Calculated properties

NaZrON (space group Pmmn) by r2SCAN+rVV10 => bulk modulus B$_0$ 127 GPa
C$_6$H$_5$NO$_3$ (space group P2$_1$/m), under an applied pressure of 1 GPa by rVV10 => m$_e$* 2.10 m₀
CaRh$_4$Si$_3$ (space group P4/mmm) by r²SCAN => ε$_2$^inter(0.5 eV) 50, ε$_2$^inter(0.75 eV) 32, ε$_2$^inter(1 eV) 28, ε$_2$^inter(1.25 eV) 23, ε$_2$^inter(1.5 eV) 18, ε$_2$^inter(2 eV) 20
Mg2NbN3 (space group Cmc21) by r²SCAN => average Bader charge of Mg 1.71 e, average Bader charge of Nb 2.33 e, average Bader charge of N -1.92 e
CsP$_3$ (space group I4/mcm) by r²SCAN => static dielectric constant ε$_0$ 6.5
wurtzite lithium bromide by LDA (remark: without LO-TO splitting) => highest optical phonon frequency at Γ 359 cm⁻¹ [experiment: LiBr (Fm-3m): highest zone-centre phonon = 170 cm⁻¹ (film, far-infrared transmission)]
D03 triiron silicide (100)/cubic zinc gallate (100) Schottky contact by r2SCAN+rVV10 with HSE06 band edges (remark: this method failed a lab check: a barrier's change between two metals on one substrate) => n-type Schottky barrier height 0.792 eV, p-type Schottky barrier height 3.63 eV
amorphous Al77La23 oxide by r2SCAN+rVV10 (remark: a learned potential made the glass) => Cahill minimum lattice thermal conductivity at 300 K 1.1 W m-1 K-1, high-temperature minimum thermal conductivity (Cahill model) 1.3 W m-1 K-1, longitudinal sound velocity 6.13 km/s, shear wave speed 3.34 km/s